IrLaGeO [P4/nmm]; r2SCAN; volume-normalised absorption cross-section of a small spherical particle in water over 400–700 nm: 15 μm²/μm³; volume-normalised absorption cross-section of a small spherical particle in water over 700–1350 nm: 2.8 μm²/μm³
ordered Cd₀.₅Zn₀.₅Se₀.₅S₀.₅ [P3m1]; r2SCAN; calculated band-gap energy: 1.70 eV [observed: Cd0.5Zn0.5Se0.5S0.5 (wurtzite, P63mc): band gap = 2.45 eV (film, 300 K, optical transmission)]
VTeS2 [P2/m]; r²SCAN+rVV10; volume scaling exponent of the magnetic moment: 2.27; modulus of hydrostatic compression: 23.1 GPa
Ru₃Pd/a-HfO₂ interface; r2SCAN (remark: a learned potential made the glass; this method failed a lab check: effective work function on HfO₂); effective work function (EWF): 4.396 eV
Bi₂Pd₉La [P4/mmm]; r2SCAN; volume-normalised absorption cross-section of a small spherical particle in water over 400–700 nm: 14 μm²/μm³; volume-normalised absorption cross-section of a small spherical particle in water over 700–1350 nm: 4.4 μm²/μm³
Li2PbThBr8 [P-1]; r²SCAN+rVV10; principal component of the electric field gradient at the thorium site: 18.2 ×10²¹ V/m²; asymmetry parameter of the electric field gradient at Th: 0.48; magnitude of the Th quadrupole coupling constant: 1371 MHz; highest Th NQR frequency: 395 MHz
Pd₂Fe₂Ti₃As₄ [Pm]; r2SCAN; J_s: 0.27 T; P(E_F): -48 %
TeSe2 [C2], at 600 K; r²SCAN+rVV10; median speed of the phonons responsible for heat conduction along the easiest heat-flow direction: 1.6 km/s; median phonon scattering time for heat-carrying modes in the direction of best heat conduction: 5.0 ps
Mg14TiVO16 [Pmmm]; r²SCAN+U shifted to the HSE06 gap; long-wavelength index of refraction: 1.79; ε_∞: 3.22; real refractive index (589 nm): 1.83; long-wavelength birefringence: 0.030; birefringence at a wavelength of 589 nm: 0.045; direct absorption edge (α = 1 μm⁻¹): 3.27 eV
Rb₃InO₆H₆ [R3̄c]; r2SCAN; formation energy per atom: -1.42 eV atom⁻¹
Al₂Ag₅Ba [Immm]; r2SCAN; imaginary part of the interband dielectric function at 3 eV: 4.0; imaginary part of the interband dielectric function at 5 eV: 4.8
copper manganese antimonide [F4̄3m]; PBEsol; room-temperature resistivity: 64.0 μΩ-cm
In₂PrCl₅ [Pnma]; r²SCAN+rVV10 (remark: 4f levels left out); E above hull: 12 meV atom⁻¹; ρ_calc: 4.10 g/cm3
ordered In₀.₅Al₀.₅P₀.₇₅Sb₀.₂₅ [R3m]; LDA; formation energy per atom: -0.28 eV atom⁻¹
In2MoO6 [P42/mnm]; r²SCANh; calculated minimum direct energy gap: 2.18 eV; calculated band gap including spin-orbit coupling: 2.18 eV; ρ_calc: 6.39 g/cm3
Bi₃Mg₅Ca [P2/m]; r2SCAN; formation energy per atom: -0.45 eV atom⁻¹
AgLi₂Br₂Cl [Cmc2₁]; r²SCAN+rVV10; principal component of the electric field gradient at the lithium site: -0.031 ×10²¹ V/m²; asymmetry parameter of the electric field gradient at Li: 0.17; magnitude of the Li quadrupole coupling constant: 0.030 MHz; highest Li NQR frequency: 0.015 MHz; principal component of the electric field gradient at the silver site: -0.61 ×10²¹ V/m²; asymmetry parameter of the electric field gradient at Ag: 0.90
Ir₂Si₃Se₃ [R3̄]; r²SCAN+rVV10; formation energy per atom: -0.61 eV atom⁻¹
IrNi [R3̄m]; r2SCAN; density of states at the Fermi level: 1.10 per eV per atom
ordered MoS₁.₇₅Te₀.₂₅ [R3m]; PBEsol; lowest zone-center optical phonon frequency (negative if imaginary): 85.99 cm⁻¹
CsBiMnCl6 [P312]; r²SCAN+U+rVV10; effective density of states for holes at room temperature: 7.8e+20 cm⁻³; valence-band separation E_v1 − E_v2 within the VBM spin channel: 0.00 eV; ΔE to VB top of opposite spin: 0.36 eV
face-centered cubic Au(111) on a monoclinic TiS₃(001) substrate, lattice match 2; r²SCAN+rVV10 with HSE06 band edges (remark: this method failed a lab check: a barrier's change between two metals on one substrate); n-type barrier height: 0.298 eV; p-type barrier height: 0.789 eV
Ho₂CeCs₃Te₆ [C2/m]; r²SCAN+rVV10; average volume per atom: 39.6 Å³/atom
RhV [Cmmm], biaxial ε_∥ = +1.5%, (100) plane; HISS; calculated band-gap energy: 0.00 eV
HfBi₂CaO₆ [R3], self-trapped electron; r2SCAN; E_ST: 0.97 eV; trap level below the conduction band edge: 2.62 eV; strain energy of the distorted lattice: 1.65 eV
Al₃Pt₂ [P3̄m1], molybdenum at the platinum position, 1 in every 18 substituted; r²SCAN-L; average DOS within approximately ±0.4 eV of the Fermi level: 0.282 states/eV per atom
In₃NiNb₁₂ [Pmmm]; r2SCAN; principal component of the electric field gradient at the nickel site: 0.54 ×10²¹ V/m²; asymmetry parameter of the electric field gradient at Ni: 0.76; magnitude of the Ni quadrupole coupling constant: 2.11 MHz; highest Ni NQR frequency: 1.15 MHz
NbS₈P₂ [Cmce], (111) face, top layer S, then 2 S, from the bulk band edges; HSE06; E_vac − E_CBM: 3.84 eV
Ti₂₃CrO₄₈ [P1]; r²SCAN+U (remark: the magnetic order is undecided); largest local moment: 1.59 Bohr magnetons
RhCuGeS₄ [Imma]; r2SCAN; electron effective mass: 0.44 m0
CuNi₄Ti [F4̄3m]; PBEsol; calculated band-gap energy: 0.00 eV
zinc telluride [P6₄22]; r²SCAN+rVV10 and r²SCAN; Frohlich coupling strength for holes: 0.648; binding energy of the hole polaron: 14 meV; hole polaron effective mass: 0.38 m0; average longitudinal optical (LO) phonon energy: 22 meV